Simulation summary

r²SCAN run on BaSrZn2O4 [Amm2] finished: volume = 15 Å³ per atom
r2SCAN+rVV10 run on LiLa2RuO6 [R-3] finished: volume = 12 Å³ per atom [expt.: LiLa2RuO6 (P21/c): volume = 12.20 Å³/atom (diffraction)]
r²SCAN run on RbSbO2 [C2/c] finished: volume = 21 Å³ per atom
r²SCAN run on H4NBr [P-43m] finished: volume = 11 Å³ per atom [expt.: volume = 10.67 Å³/atom (diffraction)]
optB88-vdW run on cubic strontium chloride, external pressure of 0.5 GPa finished: volume = 28 Å³ per atom [expt.: SrCl2 (Fm-3m) at ambient pressure: volume = 28.30 Å³/atom (diffraction)]
PBE run on LiPd2Ga2 [P-3m1] finished: volume = 16 Å³ per atom
PBEsol run on Ti(SeO3)2 [P21] finished: volume = 14 Å³ per atom [expt.: Ti(SeO3)2 (P21/c): volume = 13.75 Å³/atom (diffraction)]
r2SCAN+rVV10 run on InSiI5 [C2/c] finished: volume = 45 Å³ per atom